Calculated properties

Q: What does HSE06 hybrid DFT give for Cu2Ga2SSe3 (C2, #5)?
A: The calculated least direct gap is 1.55 eV, the calculated band gap with spin-orbit coupling is 1.51 eV, the density is 5.22 g/cm³ and the energy above competing phases is 5 meV/atom.
Measurements on CuGaS0.5Se1.5 (alloy, I-42d) find a band gap of 1.87 eV (experimental value quoted from Samanta).

Task: estimate the HSE06 hybrid DFT result for BiSe2 (C2/m, #12).
Answer: calculated least direct gap 1.30 eV

Q: What does LC-ωPBE give for NaSc(SeO3)2 (Pnma) (on the r2SCAN structure)?
A: The calculated least direct gap is 10.89 eV.
Measurements on it find an optical gap of 5.5 eV (298 K, UV-vis diffuse reflectance).

Q: What does r2SCAN+U give for CdInNpBr6 (P-31c)?
A: The calculated least direct gap is 2.57 eV and the calculated band gap with spin-orbit coupling is 2.24 eV.

Task: estimate the r2SCAN+rVV10 result for C13H24N2O (P2/c, #13).
Answer: calculated least direct gap 5.14 eV

Task: estimate the HSE06 hybrid DFT result for Cd2HgMgSe4 (I-42m, #121).
Answer: calculated least direct gap 1.61 eV

Task: estimate the HSE06 hybrid DFT result for CaF6GaRb (Imma, #74).
Answer: calculated least direct gap 8.28 eV and calculated band gap with spin-orbit coupling 8.28 eV

Q: What does HSEsol give for AgAuNa2O2 (Fmmm, #69)?
A: The calculated least direct gap is 2.47 eV, the density is 6.34 g/cm³ and the energy above competing phases is 35 meV/atom.

Q: What does r2SCAN+rVV10 give for Ag2CdS3SeSn (Cm, #8)?
A: The calculated least direct gap is 0.48 eV and the calculated band gap with spin-orbit coupling is 0.48 eV.

Q: What does HSE06 hybrid DFT give for BaCdS2 (Pnma, #62)?
A: The calculated least direct gap is 2.64 eV and the calculated band gap with spin-orbit coupling is 2.64 eV.

Q: What does HSE06 hybrid DFT give for Ba5N6Si2 (C2/c, #15)?
A: The calculated least direct gap is 1.99 eV and the calculated band gap with spin-orbit coupling is 1.99 eV.

Task: estimate the HSE06 hybrid DFT result for AuCl6HRb2 (I4/mmm, #139).
Answer: calculated least direct gap 2.68 eV, calculated band gap with spin-orbit coupling 2.64 eV and calculated least direct gap with spin-orbit coupling 2.69 eV

Q: What does r2SCAN meta-GGA give for Cu2MgSiSeS3 (Cm)?
A: The calculated least direct gap is 1.89 eV.

Q: What does HSE06 hybrid DFT give for C7H6ClFN2S (P-1, #2)?
A: The calculated least direct gap is 4.31 eV and the calculated band gap with spin-orbit coupling is 4.27 eV.

Q: What does HSE06 hybrid DFT give for albite (AlNaO8Si3)?
A: The calculated least direct gap is 6.96 eV and the calculated band gap with spin-orbit coupling is 6.87 eV.

Task: estimate the HSE06 hybrid DFT result for cubic antiperovskite BiCa3N.
Answer: calculated least direct gap 1.05 eV and calculated band gap with spin-orbit coupling 0.63 eV

Task: estimate the HSE06 hybrid DFT result for normal spinel Al2MgO4.
Answer: calculated least direct gap 7.27 eV

Task: estimate the HSE06 hybrid DFT result for LaCuOTe (P4/nmm).
Answer: calculated least direct gap 2.29 eV
As measured, LaCuOTe (P4/nmm) has a band gap of 2.31 eV (293 K, optical absorption edge).

Task: estimate the r2SCAN meta-GGA result for C6Mn2N6Os (P-31m, #162).
Answer: calculated least direct gap 2.99 eV and calculated band gap with spin-orbit coupling 2.83 eV

Q: What does HSE06 hybrid DFT give for Pb4Lu2O7 (P-42m)?
A: The calculated least direct gap is 0.94 eV and the calculated band gap with spin-orbit coupling is 0.87 eV.

Task: estimate the HSE06 hybrid DFT result for Ag6Au2STe3 (C2, #5).
Answer: calculated least direct gap 0.71 eV

Task: estimate the HSE06 hybrid DFT result for AcH8KZn2 (P-3, #147).
Answer: calculated least direct gap 4.17 eV, calculated band gap with spin-orbit coupling 4.06 eV and calculated least direct gap with spin-orbit coupling 4.06 eV

Task: estimate the HSE06 hybrid DFT result for CsO8S2Ti (P-1, #2).
Answer: calculated least direct gap 3.00 eV

Task: estimate the HSE06 hybrid DFT result for AuPS2 (Pm, #6).
Answer: calculated least direct gap 1.62 eV, calculated band gap with spin-orbit coupling 1.40 eV and calculated least direct gap with spin-orbit coupling 1.57 eV

Q: What does HSE06+D3 give for Au2GaS4Tl (I-4, #82)?
A: The calculated least direct gap is 0.19 eV, the density is 7.42 g/cm³ and the energy above competing phases is 154 meV/atom.

Task: estimate the HSE06 hybrid DFT result for α-O4SnW.
Answer: calculated least direct gap 2.15 eV
In experiments on O4SnW (β (cubic), P213), the band gap is 2.7 eV (direct, approximate).

Q: What does r2SCAN+U give for ludwigite-type BFeNi2O5?
A: The calculated least direct gap is 1.93 eV.

Task: estimate the HSE06 hybrid DFT result for AsB2P (P-4m2, #115).
Answer: calculated least direct gap 1.99 eV, density 4.22 g/cm³ and energy above competing phases 27 meV/atom

Task: estimate the HSE06 hybrid DFT result for AgCuGa2Se4 (I-4, #82).
Answer: calculated least direct gap 1.31 eV

Task: estimate the r2SCANh result for Al6Ca6Ga6Hf6La6O48SbSc (R-3, #148).
Answer: calculated least direct gap 3.05 eV, density 5.90 g/cm³ and energy above competing phases 12 meV/atom

Q: What does GW (G0W0 from r2SCAN) give for BaRu2O6 (P-31m)?
A: The calculated least direct gap is 1.38 eV, the quasiparticle weight at valence top is 0.68 and the quasiparticle weight at conduction bottom is 0.67.

Q: What does HSE06 hybrid DFT give for NaO8Ru3 (P-3m1, #164)?
A: The calculated least direct gap is 0.91 eV.